Calculated properties

Within r2SCAN, monoclinic LiPt(SO₄)₂ (space group No. 12) is found to have a volume of 11.6 Å³ per atom.

Co6InSb (space group P4/mmm) was studied in r2SCAN, where its volume equals 13.4 Å³ per atom.

Within r2SCAN+D3(BJ), monoclinic C₂HgN₂S₂ (space group No. 14) is found to have a volume of 19.2 Å³ per atom. In the lab, C2HgN2S2 (C2/m) shows a volume of 20.12 Å³/atom (diffraction).

Within r2SCAN, tetragonal Ba₃Ir₂Zn₇ (space group No. 139) is found to have a volume of 26.3 Å³ per atom.

spinel FeV₂O₄ was studied in r2SCAN+U+rVV10, where its volume equals 10.8 Å³ per atom. Experimentally, it has a volume of 10.79 Å³/atom (diffraction).

Within PBEsol, orthorhombic AlMo₅W₃ (space group No. 44) is found to have a volume of 15.3 Å³ per atom.

cubic LaInF₆ (space group No. 225) (-1% biaxial strain in the (001) plane) was studied in PBEsol, where its volume equals 20.8 Å³ per atom.

monoclinic Tc₂PdPt₈ (space group No. 12) was studied in r2SCAN, where its volume equals 15.0 Å³ per atom.